Simulation summary

orthorhombic SrY2S4 (Cmcm), interstitial hydrogen (H_i) / HSE06 / E(+/0) - E_VBM 2.22 eV / E_CBM - E(+/0) 0.02 eV / E(0/-) - E_VBM 2.22 eV / E_CBM - E(0/-) 0.02 eV
triclinic HgPuH2Cl8 (P-1) / r2SCAN+rVV10 / magnitude of the spin contribution to the plutonium magnetic moment in the presence of SOC 3.66 μ_B / total ms (with SOC) 3.85 μB per formula unit
rhombohedral SrPd4O8 (R-3m) / PBEsol (remark: doubtful: the cells may be in different spin or electronic states, so their differences needn't come from the stated change) / DOS within ~0.4 eV of EF 0.804 states/eV per atom
rhombohedral LiK2BiF6 (R-3) / PBEsol / softest optical mode frequency at q = 0 (negative if unstable) -25.74 cm⁻¹ / average high-frequency dielectric constant 2.421 / directionally averaged long-wavelength refractive index 1.556 / ne − no -0.019
monoclinic RbNaAuAs (P2_1/m) / r2SCAN+rVV10 / electron effective mass along b 0.085 m_e / effective electron mass at 17° to the a direction 0.61 m_e / electron mass 17° off the ab-plane normal 0.74 m_e
trigonal TiPtSTe3 (P3m1), neutral tellurium vacancy (V_Te) (site 2 of 3), 24-atom cell, from the pure elements / rVV10 / defect formation energy 1.29 eV
trigonal Ti7Ge2N10 (P-3m1) / r²SCAN / minimum plasma frequency over polarization directions 0.18 eV / middle principal plasma frequency normalised by the highest 1 / solar absorptivity of a planar surface 39 % / visible light transmittance of a film 10 nm thick 79 % / plasmonic figure of merit −ε′/ε″ at 800 nm 3.51 / reflectance at 800 nm 85 %
amorphous In28.8Hf7.7Ga1.9O61.5 / r2SCAN+rVV10 (remark: a learned potential made the glass) / harmonic cV at 100 K 0.153 J g⁻¹ K⁻¹ / harmonic cV at 150 K 0.222 J g⁻¹ K⁻¹ / harmonic cV at 200 K 0.274 J g⁻¹ K⁻¹ / harmonic cV at 250 K 0.312 J g⁻¹ K⁻¹ / harmonic cV at 300 K 0.339 J g⁻¹ K⁻¹ / harmonic cV at 400 K 0.372 J g⁻¹ K⁻¹
amorphous Al2O3, interstitial Ni / HSE06 (remark: this method missed its lab check; a learned potential made the glass) / trap level σ over sites (vertical transition +3 → +2, energies from Ev) 0.35 eV / trap level σ over sites (vertical transition +2 → +1, energies from Ev) 0.34 eV / trap level σ over sites (vertical transition +1 → +2, energies from Ev) 0.21 eV / trap level σ over sites (vertical transition 0 → +1, energies from Ev) 0.29 eV
Ba3Mg2Sb4 (C2/m), holes / HSE06 + spin-orbit coupling / peak thermoelectric power factor per relaxation time at 300 K 4.1 ×10¹⁰ W/(m K² s)
Os3Sr/a-HfO2 / r2SCAN with HSE06 band edges (remark: a learned potential made the glass; doubtful) / hole barrier height 4.43 eV
monoclinic CuZrF6·4H2O (P2_1/c) / r2SCAN+rVV10 / effective hole mass mh parallel to [101] 1.8 m_e
Al3Te3I (Pnma) / r2SCAN+rVV10 / distance to the convex hull 0.0 meV per atom / cohesive energy (E_coh) 3.43 eV per atom / ρ 4.25 g/cm^3 / energy of formation including the spin-orbit interaction -0.535 eV per atom
LaRhP (P213) / r²SCAN / mean Bader effective charge QB of La 1.54 e / mean Bader effective charge QB of Rh -0.73 e / mean Bader effective charge QB of P -0.81 e
pyrite-type SnO2 (Pa-3) / r2SCAN with HSE06 band edges / Fermi-level limit for hole doping measured upward from the top of the valence band 1.26 eV / n-type doping limit below the CBM -2.34 eV
orthorhombic ordered Hg0.5Zn0.5Se (Pna2_1), electrons / HSE06 + spin-orbit coupling / S at carrier concentration 1e+18 cm⁻³ and T = 600 K -272 μV K⁻¹ / S at carrier concentration 1e+19 cm⁻³ and T = 600 K -112 μV K⁻¹
tetragonal ordered W0.8Mo0.2Cr (P4/mmm) / r²SCAN / magnetic moment per atom 0.04 μB/atom
trigonal Sr3Ca2Mg4 (P-3m1) / r²SCAN / shear modulus μ 9.4 GPa / Young's modulus 24.4 GPa / lateral contraction ratio ν 0.30 / ρ 2.23 g/cm^3 / K 20.5 GPa / universal anisotropic index 3.3
rhombohedral Y3Mg2VS8 (R-3m) / r²SCAN / main component Vzz of the EFG tensor at Y 2.36 ×10²¹ V/m² / (Vxx − Vyy)/Vzz at the Y site 0.43 / main component Vzz of the EFG tensor at Mg -0.132 ×10²¹ V/m² / (Vxx − Vyy)/Vzz at the Mg site 0.89 / Mg quadrupolar coupling constant CQ (absolute value) 0.637 MHz / highest-frequency Mg NQR line 0.172 MHz
Nb6Co7 μ phase, at 600 K / r²SCAN / median free path of the heat carriers 16 nm / median group velocity vg of the heat carriers 2.5 km/s / median τ of heat-carrying phonons 5.5 ps
orthorhombic molybdenum(III) bromide (Pmmn) / HSE06+D3 / average volume per atom 27.8 Å^3/atom [experimental value: volume 28.53 Å³/atom (diffraction)]
orthorhombic MgPdAl (Pnma) / r²SCAN / Pd quadrupolar coupling constant CQ (absolute value) 74.2 MHz / highest-frequency Pd NQR line 22.3 MHz / main component Vzz of the EFG tensor at Al -1.44 ×10²¹ V/m² / (Vxx − Vyy)/Vzz at the Al site 0.95 / Al quadrupolar coupling constant CQ (absolute value) 5.09 MHz / highest-frequency Al NQR line 1.36 MHz
monoclinic ZnFeSnF6 (C2) / r2SCAN+U / magnetic moment per atom 0.44 μB/atom
orthorhombic ordered Sn0.1Ge0.3Si0.6 (Imm2), -1.5% biaxial strain in the (100) plane / r²SCAN / d_max from Ge to its first coordination shell 2.564 Å / out-of-plane strain normal to (100) 0.753 %
Z phase (NbCrN), tungsten dopant on a niobium site (W_Nb), 1 in 8 / PBEsol / DOS within ~0.4 eV of EF 0.403 states/eV per atom
SrGa2P2 (R-3m) / r²SCAN / distance to the convex hull 12 meV per atom / cohesive energy (E_coh) 3.64 eV per atom / ρ 4.29 g/cm^3
Ti3GaN2 (P63/mmc) / r²SCAN / average volume per atom 11.8 Å^3/atom
monoclinic BaIn2Sn (P2_1/m) / r²SCAN / mean Bader effective charge QB of Ba 1.26 e / mean Bader effective charge QB of In -0.31 e / mean Bader effective charge QB of Sn -0.64 e
monoclinic Li2CrCl4 (C2/c) / PBEsol (remark: not the ground state) / maximum atom-resolved spin moment 3.485 μ_B
tetragonal lithium zinc chloride (P-42m) / PBEsol / average high-frequency dielectric constant 2.737 / directionally averaged long-wavelength refractive index 1.654 / ne − no 0.012
hexagonal hafnium(IV) sulfide (P6_3/mmc), self-trapped hole / r2SCAN+rVV10 (remark: no self-trapped carrier was found) / trapping energy E_trap 0.00 eV
tetragonal ScRuCu2 (P4/mmm) / r²SCAN / worst-axis ρ0λ 14.4 ×10⁻¹⁶ Ω m² / current spin polarisation P -8 %